Simulation summary

r²SCAN+rVV10 shifted to the HSE06 gap gives MgCa2SbAs (Cmc21) a refractive index at long wavelengths of 2.91, an electronic permittivity of 8.46, a refractive index at 589 nm of 3.52, a birefringence at long wavelengths of 0.034, a birefringence at 589 nm of 0.239 and an onset of direct absorption at 1 per μm of 1.80 eV. DFT (r2SCAN) predicts that SrCaF4 (R-3m) has a vibrational free energy (50 K) of 44 meV/atom, a vibrational free energy (100 K) of 42 meV/atom, a vibrational free energy (200 K) of 30 meV/atom, a vibrational free energy (298 K) of 8 meV/atom, a vibrational free energy (600 K) of -99 meV/atom and a vibrational free energy (1000 K) of -300 meV/atom. DFT (r2SCAN) gives Al18Mn3C11 (P2/c) a shear modulus of 95 GPa and a Young's modulus of 234 GPa. DFT (LDA) predicts that ordered CdSn0.5Ge0.5N2 (I-4) has an electron effective mass of 0.09 m_e. hybrid DFT (HSE06) predicts that VRb2F4 (I4/mmm) ((001) in-plane biaxial strain of +1%) has a volume of 18 Å³/atom. DFT (r2SCAN) predicts that In4BNP4 (R3m) (uniaxial strain ε = -1.2% along [0001]) has a mean transverse strain of 0.337 %. r²SCAN+rVV10 gives NiFeSe (P-3m1) (remark: doubtful) a volume of 16 Å³/atom. r²SCAN with HSE06 band edges predicts that a Sn_Mg center in Sn2BeMgP4 (I-4) (Δμ at the growth limit of lowest defect ΔH_f) (remark: further charges may be stable) has a formation energy with Fermi level at valence band top (charge +2) of -1.28 eV, a formation energy with Fermi level at valence band top (charge +1) of 0.20 eV and a formation energy with Fermi level at valence band top (charge 0) of 1.88 eV. Measurements on unstrained VSb2 (I4/mcm) find a volume of 20.18 Å³/atom (293 K, diffraction). SG4 gives VSb2 (I4/mcm) ((110) in-plane biaxial strain of -3%) a volume of 19 Å³/atom. r²SCAN with HSE06 band edges predicts that an Al_Sn center in Ruddlesden-Popper SnBa2O4 (remark: further charges may be stable) has a zero phonon line (electron capture at charge 0) of 3.02 eV, a relaxation energy (electron capture at charge 0) of 0.91 eV, a mean phonon energy (electron capture at charge 0) of 50 meV, a lower bound on the Huang Rhys factor (electron capture at charge 0) of 18.3, a classical barrier to nonradiative capture (electron capture at charge 0) of 1.24 eV and an emission peak if radiative (electron capture at charge 0) of 2.12 eV. Measurements on Ga2Te5 (I4/m) find a smallest direct gap of 1.36 eV (film, optical absorption corrected for scattering). N12 gives Ga2Te5 (Cmc21) (uniaxial strain ε = +0.8% along [100]) a computed smallest direct gap of 0.794 eV. DFT (r2SCAN) gives scheelite-type BaWO4 (I41/a) a percent change of axes for 1 percent of volume (a) of 0.28 and a percent change of axes for 1 percent of volume (c) of 0.44. DFT (r2SCAN) gives the Ag16Ca6N(110) surface (Im-3m) (a half-occupied layer of Ca termination above Ca2Ag4N) a work function of 2.7 eV. r²SCAN+rVV10 gives VSb (Pmma) a magnetisation of 0.028 T and a spin polarisation at Fermi level of 22 %. r²SCAN+rVV10 gives RbNbOBr2Cl2 (C2) a field gradient Vzz (Rb) of 2.40 ×10²¹ V/m², a field gradient's asymmetry (Rb) of 0.51, a quadrupole coupling size (Rb) of 7.73 MHz, a highest NQR line (Rb) of 4.03 MHz, a field gradient Vzz (Nb) of -11.9 ×10²¹ V/m² and a field gradient's asymmetry (Nb) of 0.53. DFT (r2SCAN) predicts that Fe5MnHf2B2 (P4/mbm) has a states at the Fermi level of 0.49 per eV per atom. DFT (r2SCAN) gives Ba3Y2F12 (P4/mbm) a bulk modulus of 61 GPa. r²SCAN+U gives Ca2MnTiO6 (P21/c) a shear modulus of 114 GPa, a Young's modulus of 287 GPa, a Poisson ratio of 0.25, a density of 4.32 g/cm³, a hydrostatic bulk modulus of 194 GPa and a universal anisotropy index of 0.05. DFT (r2SCAN) gives Ta3Mo2Mn (Cmmm) a reflectance (450 nm) of 55 %, a reflectance (550 nm) of 54 %, a reflectance (633 nm) of 53 % and a reflectance (650 nm) of 54 %. r²SCAN+rVV10 predicts that C2H4K2N8O2 (P21/c) has a shear modulus of 11.2 GPa, a Young's modulus of 29.7 GPa, a Poisson ratio of 0.33, a density of 2.03 g/cm³, a hydrostatic bulk modulus of 26.7 GPa and a universal anisotropy index of 2.1. DFT (r2SCAN) predicts that VNi12CuZn2 (I4/mmm) has a magnetic moment of 0.3 μB/atom. r²SCAN+rVV10 predicts that C18H32Cl2N2O4 (P-1) has an energy above hull of 180 meV/atom, a cohesive energy of 4.36 eV/atom and a density of 1.39 g/cm³. DFT (PBEsol) predicts that the AuCuRb2Cl6(100) surface (I4/mmm) (7.0 Å thick layer) has a surface electron affinity of 5.1 eV. DFT (r2SCAN) predicts that Nb2Cu3O8 (P-1) (remark: the magnetic order is undecided) has a magnetic moment of 0.1 μB/atom.